Simulation summary

Calculations on CoRhSb2 [P-3m1] with DFT-r2SCAN yield a fractional change in magnetic moment per fractional change in volume of 15.6 and a bulk modulus under hydrostatic loading of 127 GPa.
With r2SCAN+U, we obtain for Cr2O(PO4)2 [No. 62] a fractional change in magnetic moment per fractional change in volume of 0.57 and a bulk modulus under hydrostatic loading of 82.1 GPa.
Calculations on CsYbP2O7 [No. 14] with DFT-r2SCAN yield a fractional change in magnetic moment per fractional change in volume of 0.01 and a bulk modulus under hydrostatic loading of 43.2 GPa.
With DFT-r2SCAN, we obtain for Sr5Ag2Ga [No. 140] a fractional change in magnetic moment per fractional change in volume of -0.96 and a bulk modulus under hydrostatic loading of 24.8 GPa.
With DFT-r2SCAN, we obtain for Co5AuS8 [No. 216] a fractional change in magnetic moment per fractional change in volume of 1.50 and a bulk modulus under hydrostatic loading of 116 GPa.
Calculations on CoNb4S8 [P63/mmc] with DFT-r2SCAN yield a fractional change in magnetic moment per fractional change in volume of 0.78 and a bulk modulus under hydrostatic loading of 71.5 GPa.
Calculations on MnNiRuGe [No. 216] with DFT-r2SCAN yield a fractional change in magnetic moment per fractional change in volume of 0.23 and a bulk modulus under hydrostatic loading of 202 GPa.
Calculations on FeNiIr2 [No. 119] with DFT-r2SCAN yield a fractional change in magnetic moment per fractional change in volume of 0.96 and a bulk modulus under hydrostatic loading of 269 GPa.
Calculations on SrCo2AsN [No. 63] with DFT-r2SCAN yield a fractional change in magnetic moment per fractional change in volume of 1.68 and a bulk modulus under hydrostatic loading of 93.4 GPa.
With DFT-r2SCAN, we obtain for CrPd9Al2 [No. 123] a fractional change in magnetic moment per fractional change in volume of 0.74 and a bulk modulus under hydrostatic loading of 176 GPa.
Calculations on FeNi14As [No. 123] with DFT-r2SCAN yield a fractional change in magnetic moment per fractional change in volume of 0.97 and a bulk modulus under hydrostatic loading of 208 GPa.
With DFT-r2SCAN, we obtain for VRh3Ga2 [No. 123] a fractional change in magnetic moment per fractional change in volume of 3.47 and a bulk modulus under hydrostatic loading of 216 GPa.
With DFT-r2SCAN, we obtain for half-Heusler YbPtSb a fractional change in magnetic moment per fractional change in volume of -0.77 and a bulk modulus under hydrostatic loading of 96.6 GPa.
Calculations on La5Sn2Ge [No. 55] with DFT-r2SCAN yield a fractional change in magnetic moment per fractional change in volume of 0.52 and a bulk modulus under hydrostatic loading of 47.8 GPa.
With r2SCAN+U, we obtain for Ca3BiMn4O12 [No. 6] a fractional change in magnetic moment per fractional change in volume of 0.62 and a bulk modulus under hydrostatic loading of 179 GPa.
Calculations on MnCo2NiN [No. 123] with DFT-r2SCAN yield a fractional change in magnetic moment per fractional change in volume of 0.63.
Calculations on Ca2CoRhO6 [P-1] with r2SCAN+U yield a fractional change in magnetic moment per fractional change in volume of 0.15 and a bulk modulus under hydrostatic loading of 166 GPa.
With r2SCAN+rVV10, we obtain for Ca5As3 [No. 193] a fractional change in magnetic moment per fractional change in volume of -0.16 and a bulk modulus under hydrostatic loading of 44.3 GPa.
With DFT-r2SCAN, we obtain for Ba5Al [No. 123] a fractional change in magnetic moment per fractional change in volume of 0.03 and a bulk modulus under hydrostatic loading of 11.2 GPa.
With DFT-r2SCAN, we obtain for FeAgAl2 [P4/mmm] a fractional change in magnetic moment per fractional change in volume of 2.05 and a bulk modulus under hydrostatic loading of 117 GPa.
With DFT-r2SCAN, we obtain for Y2VGa6 [No. 164] a fractional change in magnetic moment per fractional change in volume of 0.92 and a bulk modulus under hydrostatic loading of 86.2 GPa.
Calculations on V2Ni3Ru3 [No. 47] with DFT-r2SCAN yield a fractional change in magnetic moment per fractional change in volume of 8.55 and a bulk modulus under hydrostatic loading of 267 GPa.
Experiment gives CeVO4 (I41/amd) a bulk modulus of 118.9 GPa (zircon, high-pressure powder XRD). Calculations on zircon-type CeVO4 with r2SCAN+U yield a fractional change in magnetic moment per fractional change in volume of 0.41 and a bulk modulus under hydrostatic loading of 110 GPa.
With DFT-r2SCAN, we obtain for Ti6ZnAl2 [C2/m] a fractional change in magnetic moment per fractional change in volume of 5.00 and a bulk modulus under hydrostatic loading of 118 GPa.
Calculations on Ti2VIn [No. 123] with DFT-r2SCAN yield a fractional change in magnetic moment per fractional change in volume of 1.98 and a bulk modulus under hydrostatic loading of 112 GPa.
Calculations on orthorhombic perovskite CaCoO3 [No. 62] with r2SCAN+U yield a fractional change in magnetic moment per fractional change in volume of 0.39 and a bulk modulus under hydrostatic loading of 118 GPa.
Calculations on Ba5GaSi2 [I4/mcm] with DFT-r2SCAN yield a fractional change in magnetic moment per fractional change in volume of 0.97.
With r2SCAN+U, we obtain for YNi7O12 [No. 204] a fractional change in magnetic moment per fractional change in volume of 1.45 and a bulk modulus under hydrostatic loading of 207 GPa.